cubic ScPd2 (Fd-3m, No. 227); TPSS; ΔEf -0.65 eV per atom
GeSb2Se6 (P21/m); r²SCAN+rVV10; ΔEf -0.21 eV per atom
orthorhombic Sr3H5At (Cmcm, No. 63); DFT-r2SCAN; ΔEf -0.83 eV per atom
Bi24TaAs7S48 (P1); r²SCAN+rVV10; ΔEf -0.37 eV per atom
tetragonal La2Ir3PdSi4 (P-4m2, No. 115); SevenNet-0 (machine-learned potential); ΔEf -1.02 eV per atom
D023 HfAl3; DFT-r2SCAN; ΔEf -0.44 eV per atom; vs measured: formation enthalpy = -148 kJ/mol (powder, 300 K, high-temperature direct drop calorimetry)
trigonal Hf2NI2 (P-3c1, No. 165); r²SCAN+rVV10; ΔEf -1.11 eV per atom
CaSb2F12 (C2); r²SCAN+rVV10; ΔEf -2.87 eV per atom
hexagonal WNb2S6 (P-6m2, No. 187); DFT (LDA) (remark: doubtful: it includes the strain energy of another functional's geometry); ΔEf -1.15 eV per atom
rhombohedral Ru3S8 (R-3, No. 148); DFT-r2SCAN; ΔEf -0.49 eV per atom
monoclinic Rb3La2InS6 (C2/m, No. 12); r²SCAN+rVV10; ΔEf -1.79 eV per atom
monoclinic GeB4O8 (C2, No. 5); DFT-r2SCAN; ΔEf -2.32 eV per atom